YAs₃O₉ (space group Cc), mobile electrons by HSE06 with spin–orbit coupling => thermopower at room temperature for a doping level of 1e+18 cm⁻³ -429 μV/K, thermopower at room temperature for a doping level of 1e+19 cm⁻³ -236 μV/K, thermopower at room temperature for a doping level of 1e+20 cm⁻³ -81 μV/K
Pd₃Mn (space group R3̄m) by PBEsol => mean atomic volume 14.3 Å³ per atom [measured: Pd3Mn (I4/mmm): volume = 14.83 Å³/atom (diffraction)]
ThAg₂Cs₂S₄ (space group C2/m) by r2SCAN+rVV10 => principal EFG component V_zz at the Th site 18.6 ×10²¹ V/m², EFG asymmetry (Th) 0.14, Th quadrupolar coupling magnitude 1395 MHz, maximum thorium nuclear quadrupole resonance (NQR) frequency 417 MHz
HfNbCr (space group Imma) by r2SCAN => resistivity × MFP, worst axis 26.6 ×10⁻¹⁶ Ω m²
hexagonal La₂O₂S, p-type carriers by r2SCAN with spin–orbit coupling => thermopower at room temperature for a doping level of 1e+18 cm⁻³ 598 μV/K, thermopower at room temperature for a doping level of 1e+19 cm⁻³ 402 μV/K, thermopower at room temperature for a doping level of 1e+20 cm⁻³ 220 μV/K, thermopower at room temperature for a doping level of 1e+21 cm⁻³ 86 μV/K
TiNb14In (space group P4/mmm) by r2SCAN => single-crystal elastic constant C11 237 GPa, single-crystal elastic constant C12 132 GPa, single-crystal elastic constant C13 129 GPa, single-crystal elastic constant C33 236 GPa, single-crystal elastic constant C44 27.3 GPa, single-crystal elastic constant C66 41.5 GPa
Al₂In₄P₃As₃ (space group P3m1), iron-on-aluminum substitution (site 1 of 2), site fraction 1/8 by r2SCAN+rVV10 => substitutional energy 2.07 eV
Sr2RhZrO6 (space group P-1) by r2SCAN => principal EFG component V_zz at the Zr site 0.80 ×10²¹ V/m², EFG asymmetry (Zr) 0.76, Zr quadrupolar coupling magnitude 3.39 MHz, maximum zirconium nuclear quadrupole resonance (NQR) frequency 0.932 MHz
Ba4Y2Fe2O11 (space group Pmc21) by HSE06 => magnetic moment per atom 0.00 Bohr magnetons per atom
Gd₂Si₂O₇ (space group P2₁/c), temperature: 300 by Boltzmann equation in PET-OMat, on a structure that the potential relaxed and DFT didn't => isotropic average of the lattice thermal conductivity κ_l at room temperature from MLP-based BTE calculations 4.04 W/mK, κ_L along the highest-κ_L direction (BTE, MLIP, 300 K) 4.97 W/mK, lowest principal lattice thermal conductivity (LTC) at room temperature from a phonon BTE calculation with a machine learning potential (MLP) 3.32 W/mK, MLIP-based Boltzmann-transport lattice thermal conductivity anisotropy (highest/lowest direction) at room temperature 1.50, isotropic average of κ_l at room temperature in the absence of isotopic disorder (MLFF-based Boltzmann transport calculation) 4.07 W/mK, mode-averaged relative phonon linewidth ⟨Γ/ω⟩ (MLFF + BTE, 300 K) 2.16 %
Mo₄W₄V (space group Fmmm) by r2SCAN => mean atomic volume 15.5 Å³ per atom
Sn₃SeS₃Te₂ (space group P3m1) by rev-vdW-DF2 => mean atomic volume 26.2 Å³ per atom
ordered Sr₂.₅Ca₀.₅Zn₂(110) slab (space group P4/mmm), film 10.9 angstroms in thickness by LDA => density of states N(E) averaged over approximately E_F ± 0.2 eV 0.826 states/eV per atom
pakhomovskyite (Co₃(PO₄)₂·8H₂O) by r2SCAN+U+rVV10 => magnetic moment per atom 0.08 Bohr magnetons per atom
ZrRhLi₄O₆ (space group C2) by HSE06 => calculated minimum direct band gap 1.80 eV
CoHf₂Ge₂ (space group P4/mbm) by HSEsol => density of states N(E) averaged over approximately E_F ± 0.2 eV 0.363 states/eV per atom